DFT results

crystal; space group; system; theory; remark; top optical phonon [cm⁻¹]; experiment
V3S2; I4/mmm; -; HSE06+D3(BJ); without LO-TO splitting; 439; -
Mg3CoCl8; R-3m; -; r²SCAN+U+rVV10; without LO-TO splitting; 366; -
LaS2; C2/m; -; r²SCAN; without LO-TO splitting; 445; -
LaScN2; P3m1; -; GGA-PBEsol; without LO-TO splitting; 544; -
V2Os; P-3m1; using the Nb2Os cell parameters; r²SCAN; without LO-TO splitting; 216; -
RbC2N2Br; C2/m; (001)-plane biaxial strain: -2.25%, cell clamped out of plane; GGA-PBEsol; without LO-TO splitting; 2143; -
α-rhombohedral B; -; at 10 GPa; r²SCAN; without LO-TO splitting; 1248; -
Hf2Ti3VN6; P-3m1; -; PET-MAD-S 1.6 (machine-learned potential); without LO-TO splitting; 602; -
SrCaAu2Ga2; P-3m1; +0.75% uniaxial strain along [1-100]; r²SCAN; without LO-TO splitting; 206; -
K2TeBr3Cl3; Cm; -; HSE12; without LO-TO splitting; 269; -
TaCu2Al; P4/mmm; -; GGA-PBEsol; without LO-TO splitting; 296; -
K2AuCuSe2; C2/m; -; r²SCAN; without LO-TO splitting; 312; -
CuGaO2; I-42d; -; GGA-PBEsol; without LO-TO splitting; 645; CuGaO2 (rhombohedral delafossite, R-3m): highest zone-centre phonon 729 cm⁻¹ (Raman spectroscopy)
K2CdSi; Cmcm; -; GGA-PBEsol; without LO-TO splitting; 303; -
ordered Zr0.5Hf0.5GeO4; Immm; at 5 GPa; optB88-vdW; without LO-TO splitting; 789; -
LaCu2O4; I41/a; -; GGA-PBEsol; without LO-TO splitting; 604; -
MnRh2WO8; P2/m; -; MACE-MPA-0 (machine-learned potential); without LO-TO splitting; 770; -
ordered Mg0.4Cd0.6S; R-3m; under biaxial strain of -1% in the (10-10) plane; r²SCAN; without LO-TO splitting; 369; -
Al5N4As; I-4m2; -; PET-OMat-S (machine-learned potential); without LO-TO splitting; 699; -
CdAgPO4; I-4; -; r²SCAN; without LO-TO splitting; 1007; -
BaNd2Mn2O7; I4/mmm; -; r²SCAN+U; "has imaginary modes; without LO-TO splitting"; 599; -
Sr2FeO3; Immm; -; r²SCAN+U; without LO-TO splitting; 566; -
ordered Cd0.25Mg0.75Se0.25Te0.75; Amm2; -; GGA-PBEsol; without LO-TO splitting; 285; -
In4GaB2P7; Imm2; -; MACE-MPA-0 (machine-learned potential); without LO-TO splitting; 546; -